ZrVN2 (R-3m) by PET-OMAD-S (machine-learned potential) -> average volume per atom 10 Å³/atom
Ge with 5% Si, doped with 10^20.11 cm⁻³ Ga, grown at 550 °C by VASP (PBEsol) (remark: an upper limit) -> decimal logarithm of the compensation charge density in cm⁻³ 12
ScInN2 (P-4m2), -1% biaxial strain in the (001) plane by DFT-PBE -> effective mass of electrons 0.27 m₀
BaAlSiH (P3m1, trigonal) by DFT (r2SCAN) -> ΔEf -0.5 eV atom⁻¹
Bi2ThSbO4F5 (P2_1/m, monoclinic) by DFT (r2SCAN) -> D_calc 7.76 g/cc, signed distance to the hull of all other phases (positive above) 53 meV/atom, cohesive energy 4.86 eV atom⁻¹
GeSi3 (P-4m2) by GW (G0W0@LDA) -> calculated lowest direct band-gap energy E_dir 1.094 eV
niobium vanadium selenide (NbVSe4) (P-6m2, hexagonal), double counting: fixed, kelvin: 600 by PBEsol+DMFT at 600 K with a fixed double counting, paramagnetic -> paramagnetic DMFT band gap 0.0 eV, DMFT mass enhancement 1.5, Sommerfeld coefficient γ per formula unit from DMFT 25.1 mJ/(mol K²), largest long-time local moment (z component, paramagnetic DMFT) 0.7 μB, largest DMFT instantaneous on-site magnetic moment (z component) 1.90 μB
MgMnRhSn intermetallic (I-4m2, tetragonal) by DFT (r2SCAN) -> D_calc 7.53 g/cc, cohesive energy 3.77 eV atom⁻¹, DOS(EF) 0.241 per eV per atom
MgZnO2 (P3m1) by DFT (r2SCAN) (remark: doubtful) -> hole effective mass (harmonic mean over directions) 0.858 m₀
TlGe3TeI5 (P3m1, trigonal) by HSE06 with spin-orbit coupling -> HSE06 band-gap energy (SOC included) 0.71 eV, spin splitting at the top of the valence band with the HSE06 hybrid functional 183 meV, single-axis spin fraction at the valence band edge in HSE06 50 %, overall uniaxial spin fraction at the valence band maximum in HSE06 50 %, HSE06 spin splitting at the conduction band minimum 3 meV
TlSbO3 (P-31c) by DD-r²SCANH with spin-orbit coupling -> calculated bandgap 4.0 eV
BaCu2Al intermetallic (R-3m, rhombohedral) by DFT (r2SCAN) -> average volume per atom 23 Å³/atom
HAsO2 (metaarsenous acid) (Iba2, orthorhombic) by DFT (r2SCAN) -> ε∞ (r2SCAN) 3.26
Al2O3: α-Al2O3 with 1 C and 2 Ga added, and 1 Al and 1 O removed, in charge state −1, structure 66447d by DFT (r2SCAN) -> E − E_initial -1.59 eV
Sc3Co4Al intermetallic (R-3m, rhombohedral) by DFT (r2SCAN) -> maximum local magnetic moment 0.96 μB, μ_0M_s 0.00 T, unsigned degree of spin polarisation at EF 0.0 %
fcc titanium by GFN1-xTB (tight binding) -> average volume per atom 18 Å³/atom; vs experimental value: Ti (P63/mmc): volume 17.66 Å³/atom (diffraction)
Ti2VCN2 (I4/mmm, tetragonal) by PET-OMat-S (machine-learned potential) -> lowest zone-center optical phonon frequency (negative if imaginary) 215.3 cm⁻¹
calcium fluoride (Ca4F7) (Immm, orthorhombic) by the Bethe-Salpeter equation (on r²SCAN's bands) -> BSE binding energy of the lowest singlet exciton 0.887 eV, energy separation from S1 to the first bright excitonic state 0.000 meV, energy difference ΔE between the first non-dark singlet state and the lowest singlet state 0.000 meV, total oscillator strength of the lowest bright exciton 1.53 per nm³, lowest bright exciton oscillator strength for optimally polarised light 4.6 per nm³, E(S1) − E(T1) 1620.8 meV
Mg2PtGa intermetallic (F-43m, cubic) by DFT (r2SCAN) -> ΔEf -0.5 eV atom⁻¹
potassium sodium indium fluoride (K2NaInF6) (Fm-3m, cubic) by r²SCAN+rVV10 -> net magnetic moment μ 0.0 μ_B/atom
thorium protactinium oxide (Th2PaO6) (P-3m1, trigonal) by hybrid DFT (HSE06) -> maximum local magnetic moment 0.81 μB, μ_0M_s 0.09 T, energy advantage of parallel spin alignment over the best alternative arrangement 16 meV per magnetic atom
Ca2RuO4 (dicalcium ruthenate) (Cmce, orthorhombic) by DFT (r2SCAN) -> ΔEf -2.4 eV atom⁻¹
calcium lead fluoride (CaPb3F4) (P4/mmm, tetragonal) by a learned potential, which relaxed it where DFT didn't -> MLIP-relaxed volume 18.69 Å³/atom, energy of formation from structural optimisation using only a machine-learning force field -2.293 eV atom⁻¹, energy above the convex hull after relaxation with a machine-learned potential alone 180 meV/atom
Cs6CoSe2Br5 (I-4m2, tetragonal) by DFT (r2SCAN) -> D_calc 4.60 g/cc, cohesive energy 3.09 eV atom⁻¹, DOS(EF) 0.196 per eV per atom
delafossite silver indium oxide (R-3m, rhombohedral), (0001)-plane biaxial strain: -0.5% by DFT-PBEsol -> incompressibility 128 GPa
silver tin fluoride (Ag3SnF7) (Cm, monoclinic) by DFT (r2SCAN) -> net magnetic moment μ 0.0 μ_B/atom
cubic SrF2 (Fm-3m) by DFT-PBE -> lowest zone-center optical phonon frequency (negative if imaginary) 223.8 cm⁻¹
PtBrCl (Pmn2_1, orthorhombic) by hybrid DFT (HSE06) -> calculated minimum direct band gap 2.77 eV
TiFe3 intermetallic (Fm-3m, cubic) by DFT (r2SCAN) -> root-mean-square band velocity at EF 3.87 10⁵ m/s, difference in squared plasma frequency (majority spin minus minority spin) -2.5 eV²
Sr2BN2Br (R-3m, rhombohedral) by hybrid DFT (HSE06) -> net magnetic moment μ 0.0 μ_B/atom
cesium cadmium technetium bromide (Cs2CdTcBr6) (Fm-3m, cubic) by DFT (r2SCAN) -> net magnetic moment μ 0.0 μ_B/atom
MgZnSSe (P3m1, trigonal), (0001)-plane biaxial strain: -0.5% by DFT-PBEsol -> a-axis length 3.948 angstrom, unit cell dimension c 6.596 angstrom, D_calc 3.743 g/cc, avg. NN distance rNN 2.412 angstrom, minimum first-shell coordination distance d_min of Se 2.434 angstrom, largest Se–ligand distance in the first coordination shell 2.496 angstrom